Calculated properties

Formula & Symmetry & Case & Method & Enthalpy of formation [eV/atom] & experiment \\
\hline
YMn3Al4O12 & Im-3 & - & r2SCAN+U & -2.98 & - \\
Ag$_{2}$HgSSiTe$_{3}$ & Cm, no. 8 & - & PET-OMAD-S (machine-learned potential) & -0.12 & - \\
Ag$_{3}$Bi$_{3}$MnSe$_{8}$ & R$\bar{3}$m, no. 166 & - & r2SCAN+rVV10 & -0.36 & - \\
As$_{3}$La$_{4}$P & Cmmm, no. 65 & - & r2SCAN+rVV10 & -1.83 & - \\
NaPmSe$_{2}$ & R$\bar{3}$m, no. 166 & - & r2SCAN+rVV10 & -1.97 & - \\
CoGeLa$_{2}$ & P2$_{1}$/m, no. 11 & - & DFT-r2SCAN & -0.43 & - \\
Ru$_{3}$Ta$_{2}$ & I4/mmm, no. 139 & - & DFT-r2SCAN & -0.30 & - \\
Ag$_{2}$BiGa & R$\bar{3}$m, no. 166 & - & DFT-r2SCAN & 0.14 & - \\
CdSi$_{0.625}$Ge$_{0.375}$P$_{2}$ & I$\bar{4}$2d, no. 122 & random alloy & DFT-r2SCAN & -0.24 & - \\
FeMn$_{3}$Ta$_{2}$ & R$\bar{3}$m, no. 166 & - & DFT-r2SCAN & -0.07 & - \\
C$_{14}$H$_{10}$O$_{2}$N$_{2}$Cl$_{2}$ & P$\bar{1}$, no. 2 & - & r2SCAN+rVV10 & -0.12 & - \\
K$_{4}$Np$_{3}$O$_{12}$Sc & C2/m, no. 12 & - & r2SCAN+U & -2.92 & - \\
ClCrO & Pmmn, no. 59 & - & r2SCAN0 & -2.16 & formation enthalpy = -566.47 kJ/mol, or -1.957 eV/atom (298 K) \\
PtRhW & Imm2, no. 44 & - & DFT-r2SCAN & -0.31 & - \\
As$_{3}$In$_{6}$N$_{2}$P & P3m1, no. 156 & - & DFT-PBEsol & 0.05 & - \\
O$_{2}$Si & P$\bar{1}$, no. 2 & - & DFT-r2SCAN & -3.00 & O2Si (P3221): formation enthalpy = -910.6 kJ/mol (298.15 K, CODATA key value) \\
GeNb$_{2}$Rh$_{2}$Sn & Pm, no. 6 & - & DFT-r2SCAN & -0.60 & - \\
Hg$_{6}$S$_{2}$SeTe$_{3}$ & P3m1, no. 156 & - & DFT-PBEsol & -0.17 & - \\
InPd$_{14}$Sb & P4/mmm, no. 123 & - & DFT-r2SCAN & -0.24 & - \\
Ba$_{2}$Ga$_{5}$Zn$_{3}$ & P$\bar{4}$m2, no. 115 & - & DFT-r2SCAN & -0.40 & - \\
Rh$_{6}$Sn$_{23}$Y$_{7}$ & P$\bar{3}$m1, no. 164 & - & DFT-r2SCAN & -0.61 & - \\
HgCd2ZnSb4 & Pc & - & DFT-r2SCAN & -0.05 & - \\
demicheleite-(Br) (BiBrS) & - & - & DFT-PBEsol & -0.56 & formation enthalpy = -168.2 kJ/mol (powder, 298 K, decomposition pressure measurements) \\
MgO$_{5}$PdY$_{2}$ & P4$_{2}$/mmc, no. 131 & - & DFT-r2SCAN & -2.81 & - \\